Calculated properties

Task: estimate the HSE06 result for cubic MnAg3TlSe4 in P-43m.
Answer: calculated Eg (one spin channel) 2.97 eV

Q: What does r2SCAN give for VAl8 in I4/mmm?
A: The volume per atom is 15.7 Å³ per atom.

Q: What does r2SCAN+rVV10 shifted to the HSE06 gap give for cubic Cs2SiBr6 in Fm-3m?
A: The n(0) is 1.87, the ε∞ is 3.49, the 589 nm refractive index is 1.91, the photon energy at which the direct absorption coefficient reaches 1 μm⁻¹ is 3.23 eV, the calculated absorption onset relative to the band gap is 0.53 eV and the photon energy at which the direct absorption coefficient reaches 10 μm⁻¹ is 6.38 eV.

Task: estimate the r2SCAN+rVV10 shifted to the HSE06 gap result for triclinic AgBrCl6 in P-1.
Answer: calculated absorption onset relative to the band gap 0.02 eV, photon energy at which the direct absorption coefficient reaches 10 μm⁻¹ 1.66 eV, direct contribution to the absorption coefficient at 589 nm 23 per μm and theoretical maximum power conversion efficiency of a 0.5 μm thick solar cell from direct absorption 30.9 %

Q: What does HSE06 give for trigonal Mn2SrP2 in P-3m1 (remark: doubtful: it relaxed to a cell whose proportions differ from the given one's by over 8%)?
A: The lowest zone-center optical phonon frequency (negative if imaginary) is 114.4 1/cm.

Q: What does r2SCAN+U+rVV10 give for K2Cu2MnBr6 in C2/m?
A: The total magnetic moment per atom is 0.00 Bohr magnetons per atom.

Q: What does r2SCAN give for monoclinic Hf2Se3 in C2/m?
A: The abs. cross section per particle volume (small sphere in water, 400–700 nm) is 22 μm²/μm³ and the abs. cross section per particle volume (small sphere in water, 700–1350 nm) is 11 μm²/μm³.

Q: What does r2SCAN give for tetragonal Cs2Te4O9 (cesium tetratellurite) in I-42d?
A: The volume per atom is 20.0 Å³ per atom.

Task: estimate the DD-r2SCANH with spin-orbit coupling result for CdAl2Se4 in Fd-3m.
Answer: calculated electronic band gap 2.82 eV
Measurements on CdAl2Se4 (I-4) find a band gap of 3.08 eV (13 K, optical energy gap).

Task: estimate the r2SCAN result for triclinic ScRbHBP2O9 in P-1.
Answer: E_hull 0.0 meV atom⁻¹, cohesion energy 5.70 eV atom⁻¹ and ρ_calc 3.11 g/cm³

Q: What does HSE06+SOC give for electrons in Bi3AsS3 in P21/m?
A: The maximum S²σ/τ at 300 K is 7.8 ×10¹⁰ W/(m K² s), the maximum S²σ/τ at 600 K is 24 ×10¹⁰ W/(m K² s) and the maximum S²σ/τ at 900 K is 43 ×10¹⁰ W/(m K² s).

Task: estimate the HSE06+SOC result for conduction-band electrons in monoclinic RbVO2(SO4)·3H2O in P2_1 (remark: The electrons are so heavy that they may hop rather than move in bands, which the calculation assumes).
Answer: maximum S²σ/τ at 300 K 13 ×10¹⁰ W/(m K² s), maximum S²σ/τ at 600 K 16 ×10¹⁰ W/(m K² s) and maximum S²σ/τ at 900 K 15 ×10¹⁰ W/(m K² s)

Task: estimate the r2SCAN+rVV10 result for tetragonal VRb4S4 in P4_2/nmc.
Answer: magnetisation μ0M 0.041 T

Task: estimate the r2SCAN result for Cs2CrO4 in Pnma.
Answer: Cs-projected mean phonon frequency 62 1/cm, Cr-projected mean phonon frequency 442 1/cm and O-projected mean phonon frequency 403 1/cm

Q: What does r2SCAN give for the monoclinic RuBa2O2Se2(20-1) surface in C2/m (top layer Ba, then O)?
A: The mean in-plane tensile surface stress is 0.7 N/m.

Task: estimate the HSE06+SOC result for holes in MgHg2CdSe4 in I-42m.
Answer: maximum power factor divided by relaxation time at 600 K with a Seebeck coefficient magnitude of at least 100 μV/K 24 ×10¹⁰ W/(m K² s)

Q: What does r2SCAN+rVV10 give for monoclinic C4H10Cl2NOP in P2_1/c?
A: The effective mass of holes in the a direction is 2.1 m_0, the mh* (⊥ ab plane) is 8.7 m_0 and the effective mass of holes in the b direction is 11 m_0.

Q: What does r2SCAN give for tetragonal GaAuCu in I4mm?
A: The occupation n_4p per Ga atom is 2.5 and the EF-referenced center of mass of the occupied Ga 4p partial DOS is -4.27 eV.

Q: What does HSE06 give for hexagonal WTiCaBa3O9 in P6_3mc?
A: The ε∞ is 3.86, the real part of the refractive index is 1.96, the birefringence Δn is 0.028, the below-bandgap Fresnel reflectance is 0.106 and the clamped-ion polarisability is 26.1 Å³ per formula unit.

Task: estimate the r2SCAN result for orthorhombic Li5AsS4Br2 in Amm2.
Answer: E_hull 24 meV atom⁻¹, cohesion energy 3.30 eV atom⁻¹ and ρ_calc 2.69 g/cm³

Task: estimate the r2SCAN result for cubic Cu4Li3F12 in Im-3.
Answer: real permittivity ε′ at 633 nm 1.4 and Im(ε) at 633 nm 0.21

Q: What does HSE06 give for rhombohedral CoCr3Nb2 in R-3m (remark: doubtful: the cells may be in different spin or electronic states, so their differences needn't come from the stated change)?
A: The volume per atom is 13.2 Å³ per atom.

Task: estimate the r2SCAN result for orthorhombic VHfAs in Pnma.
Answer: second-order elastic constant C11 254 GPa, second-order elastic constant C12 114 GPa, second-order elastic constant C22 225 GPa, second-order elastic constant C23 77.7 GPa and second-order elastic constant C33 271 GPa

Task: estimate the LDA result for orthorhombic Sn3N4 (tin nitride) in Pnma.
Answer: calculated electronic band gap 0.38 eV
Measurements on Sn3N4 (γ, spinel, Fd-3m) find a band gap of 1.55 eV.

Q: What does r2SCAN+rVV10 give for monoclinic Bi2CuPtBa in P2_1/m?
A: The average partial charge on barium by Bader partitioning is 1.29 e, the average partial charge on platinum by Bader partitioning is -1.09 e, the average partial charge on copper by Bader partitioning is -0.14 e and the average partial charge on bismuth by Bader partitioning is -0.03 e.

Q: What does r2SCAN give for triclinic ZnRbBP2O8 in P-1?
A: The vibrational contribution to the free energy at 50 K is 96 meV atom⁻¹, the vibrational contribution to the free energy at 100 K is 94 meV atom⁻¹, the vibrational contribution to the free energy at 200 K is 85 meV atom⁻¹, the vibrational contribution to the free energy at 298 K is 69 meV atom⁻¹, the vibrational contribution to the free energy at 600 K is -8 meV atom⁻¹ and the vibrational contribution to the free energy at 1000 K is -160 meV atom⁻¹.

Task: estimate the r2SCAN result for SbO(AsO4) in P212121 (at 600 K).
Answer: Λ_median of heat-carrying phonons 22 nm, median phonon group velocity (heat-carrying modes) 2.8 km s⁻¹ and median lifetime of heat-carrying phonons 7.4 ps

Task: estimate the r2SCAN+rVV10 result for triclinic C13H24ClNO in P-1.
Answer: magnitude of CQ(N) 0.223 MHz, highest nuclear quadrupole resonance frequency of nitrogen 0.219 MHz, principal EFG component Vzz at the Cl site 1.86 ×10²¹ V/m², asymmetry parameter η of the Cl EFG tensor 0.50, magnitude of CQ(Cl) 3.68 MHz and highest nuclear quadrupole resonance frequency of chlorine 1.91 MHz

Q: What does r2SCAN give for trigonal Tl6Si2O7 in P-3?
A: The frequency of the highest polar LO mode is 1043 1/cm.

Q: What does PBEsol+DMFT give for Ba3FeSn2O9 in P-3m1 (-0.8% uniaxial strain along [11-20])?
A: The largest lasting magnetic moment of any d shell in the paramagnetic regime is 3.871 μB and the largest instantaneous d-shell magnetic moment is 4.015 μB.

Task: estimate the r2SCAN result for monoclinic Ti6Ca2O11N2 in Cm.
Answer: E_hull 78 meV atom⁻¹, cohesion energy 6.52 eV atom⁻¹ and ρ_calc 3.71 g/cm³

Q: What does r2SCAN+U+rVV10 give for monoclinic VK2Cl4F2 in C2/m?
A: The largest spin magnetic moment in an atom-centered sphere is 0.74 μB.